Calculated properties

- Be3 Cd1 Te4 (space group P4̄3m): HSE06 hybrid DFT computed energy gap 2.65 eV
- Ni1 Pt1 Rh1 (space group Cm): r2SCAN meta-GGA computed energy gap 0.00 eV
- congolite (iron chlorine boracite): r2SCAN+U average Bader charge of Fe 1.50 e, average Bader charge of B 2.44 e, average Bader charge of O -1.60 e, average Bader charge of Cl -0.73 e
- lanthanum gallate (space group Imma): r2SCAN shifted to the HSE06 gap n_∞ 2.07, optical permittivity ε_opt 4.28, n(589 nm) 2.11, birefringence Δn at long wavelengths 0.042, birefringence at 589 nm 0.045, Abbe value 42
- Er2 Ge2 Mg1 (space group P4/mbm): HSE06 hybrid DFT intrinsic conductivity normalised by the relaxation time τ at 300 K 180 ×10¹⁸ per Ω m s, intrinsic conductivity normalised by the relaxation time τ at 600 K 180 ×10¹⁸ per Ω m s, intrinsic conductivity normalised by the relaxation time τ at 900 K 180 ×10¹⁸ per Ω m s
- orthorhombic Ag₂GeS₃ (100) grown on orthorhombic CaSO₄ (100): r2SCAN+rVV10 with HSE06 band edges valence band offset ΔE_v (positive if lower in the substrate) 2.84 eV, conduction band offset ΔE_c (positive if lower in the substrate) -3.76 eV
- Bi1 I1 Zn1 (space group Cmcm), -0.8% uniaxial strain along [001]: MACE-MPA-0+D3(BJ) (machine-learned potential) (remark: without LO-TO splitting) highest-frequency Γ mode without LO–TO splitting 169 cm^-1
- NaYSeTe (space group I212121), +0.8% biaxial strain in the (001) plane: DFT (PBEsol) computed energy gap 1.84 eV
- C₅H₁₄ClN₃ (space group P2₁/c), at 6 GPa: HSE06+D3 lattice parameter a 6.545 Å, cell length b 11.56 Å, cell length c 9.398 Å, density 1.600 g/cm³, mean nearest-neighbour (NN) spacing 1.150 Å, shortest Cl–neighbor distance in the first coordination shell 2.047 Å [experimental value: C5H14ClN3 (P21/c): a = 6.969 Å (120 K, X-ray diffraction, on the paper's own axes)]
- (010) Al2 Ga2 N1 P3 surface (space group Cm), 7.3 Å film: HISS computed energy gap 2.66 eV
- F5 Ga1 Pb1 (space group C2/c): r2SCAN shifted to the HSE06 gap n_∞ 1.60, optical permittivity ε_opt 2.56, n(589 nm) 1.62, birefringence Δn at long wavelengths 0.023, birefringence at 589 nm 0.023, Abbe value 47
- Ag1 Mg5 Y4 (space group C2/m): r2SCAN meta-GGA 4d orbital population per Y atom (occupied states) 2.5, E_F-referenced center of mass of the occupied Y 4d partial DOS -1.23 eV, 4d orbital population per Ag atom (occupied states) 9.8, E_F-referenced center of mass of the occupied Ag 4d partial DOS -4.99 eV
- Mo1 N2 Zn1 (space group P6₃mc): r2SCAN meta-GGA average Bader charge of Zn 1.07 e, average Bader charge of Mo 1.73 e, average Bader charge of N -1.40 e
- Bi1 Ca2 O1 Sb1 Sr2 (space group I4mm), at 300 K: r2SCAN+rVV10 median heat-carrier MFP 38 nm, median group velocity of heat-carrying phonons 2.3 km s⁻¹, median phonon lifetime (heat-carrying modes) 16 ps
- iron-cobalt-nickel-boron metallic glass (62 at.% Fe, 14 at.% Co, 7 at.% Ni and 17 at.% B): r2SCAN meta-GGA (remark: a learned potential made the glass) density 7.64 g/cm³
- Al1 As2 Cs2 Rb1 (space group Ibam): r2SCAN + spin-orbit coupling magnitude of the valence-band spin splitting 0.00 meV, linear-in-k valence-band spin-splitting parameter 0.00 eV Å, spin splitting of the conduction band 0.00 meV, linear spin-splitting coefficient of the conduction band 0.00 eV Å
- Ge2 P1 Ti3 Zr3 (space group P6̄2m): DFT (PBEsol) mean density of states in a window of roughly ±0.2 eV centred on E_F 0.363 states/eV per atom, Hill shear modulus 92.43 GPa, polycrystalline Young's modulus (Hill) 230.0 GPa, C11 272.9 GPa, C12 80.41 GPa, C13 106.9 GPa
- Cu1 O1 Pt2 Ti3 (space group Fd3̄m), start: r²SCAN: G₀W₀@r2SCAN τ_e at 2 eV (G₀W₀) 2.5 fs, electron λ_inel (2 eV, G₀W₀) 0.2 nm, G0W0 hole lifetime at 2 eV 7.4 fs, G0W0 hole inelastic mean free path at 2 eV 0.7 nm, electron λ_inel (5 eV, G₀W₀) 0.3 nm
- B4 Co2 Mo1 (space group Immm): r2SCAN meta-GGA interband imaginary permittivity ε″ at 0.5 eV 33, interband imaginary permittivity ε″ at 0.75 eV 35, interband imaginary permittivity ε″ at 1 eV 35, interband imaginary permittivity ε″ at 1.25 eV 33, interband imaginary permittivity ε″ at 1.5 eV 32, interband imaginary permittivity ε″ at 2 eV 26
- Eu1 Li2 S4 Si1 (space group I4̄2m): r2SCAN meta-GGA opposite-spin valence band edge below the VBM 2.17 eV, spin splitting between the conduction band edges 0.19 eV
- Mg5 Sb4 Sr1 (space group P3̄m1): r2SCAN+rVV10 convex hull distance ΔE_hull 8 meV per atom, E_coh 2.92 eV/atom, density 4.14 g/cm³, E_form (SOC) -0.704 eV/atom
- Ag1 Cd2 In1 Se4 (space group I4̄2m): r2SCAN + spin-orbit coupling (remark: The undoped crystal's own electrons and holes change the coefficient by 10 μV/K or more up to 10¹⁹ per cm³ at 900 K, and the second set's often at heavier doping and lower temperature too. Those values hang on the gap, and on giving electrons and holes the same relaxation time. r2SCAN usually makes a gap too narrow. HSE06 gives these bands a gap of 1.13 eV) intrinsic conductivity normalised by the relaxation time τ at 600 K 0.0076 ×10¹⁸ per Ω m s, intrinsic conductivity normalised by the relaxation time τ at 900 K 0.11 ×10¹⁸ per Ω m s
- Ca1 Cu2 Ge4 La1 (space group Amm2): PET-OMat-S (machine-learned potential) Hill shear modulus 35.00 GPa, polycrystalline Young's modulus (Hill) 90.38 GPa, max. Γ phonon freq. (computed cell) 246.4 cm^-1, ν_VRH 0.291, polycrystalline longitudinal sound velocity 4.385 km s⁻¹, polycrystalline shear wave velocity 2.381 km s⁻¹
- BaSrCl2F2 (space group P4mm): r2SCAN shifted to the HSE06 gap refractive index perpendicular to the c axis at 589 nm 1.70, n (E ∥ c, λ = 589 nm) 1.69